{"compound": "tetragonal Ta₄ZrC₅", "space_group": "I4/mmm", "method": "PBEsol", "bulk modulus K [GPa]": 321}
{"compound": "BaMgZn2Ga2", "space_group": "P-3m1", "method": "HSE06", "bulk modulus K [GPa]": 47}
{"compound": "orthorhombic Sc₄PSb₃", "space_group": "Cmmm", "method": "PBEsol", "bulk modulus K [GPa]": 79}
{"compound": "ScRh3Si7", "space_group": "R-3c", "method": "r2SCAN", "bulk modulus K [GPa]": 173}
{"compound": "tetragonal CuZr₃Si₃As₃", "space_group": "P4/nmm", "method": "r2SCAN", "bulk modulus K [GPa]": 130}
{"compound": "tetragonal Ti₃ZrGe₂", "space_group": "I4mm", "method": "PET-OMAD-S (machine-learned potential)", "bulk modulus K [GPa]": 121}
{"compound": "orthorhombic GaGd₃O", "space_group": "Pnma", "method": "r2SCAN", "bulk modulus K [GPa]": 81}
{"compound": "cubic RuFe₂Si", "space_group": "F-43m", "method": "r2SCAN", "bulk modulus K [GPa]": 230}
{"compound": "Ba2Mg4Pt2Cu7", "space_group": "R-3m", "method": "r2SCAN", "bulk modulus K [GPa]": 44}
{"compound": "Sc4Ir3Pd", "space_group": "P4/mmm", "method": "r2SCAN", "bulk modulus K [GPa]": 165}
{"compound": "rhombohedral VSc₃Mg₂S₈", "space_group": "R-3m", "method": "r2SCAN", "bulk modulus K [GPa]": 77}
{"compound": "trigonal SnZnCdSb₂Te", "space_group": "P3m1", "method": "r²SCAN+rVV10", "bulk modulus K [GPa]": 45}
{"compound": "orthorhombic Ca₃BC₁₇", "space_group": "Amm2", "method": "r2SCAN", "bulk modulus K [GPa]": 163}
{"compound": "clinoenstatite (MgSiO₃)", "method": "r2SCAN", "bulk modulus K [GPa]": 116, "measured": "bulk modulus = 108.5 GPa (powder, synchrotron X-ray diffraction in a multi-anvil press)"}
{"compound": "Sr2Pt3GaAl4", "space_group": "P-4m2", "method": "r2SCAN", "bulk modulus K [GPa]": 96}
{"compound": "orthorhombic GaZn₃Hf₄", "space_group": "Pmm2", "method": "r2SCAN", "bulk modulus K [GPa]": 126}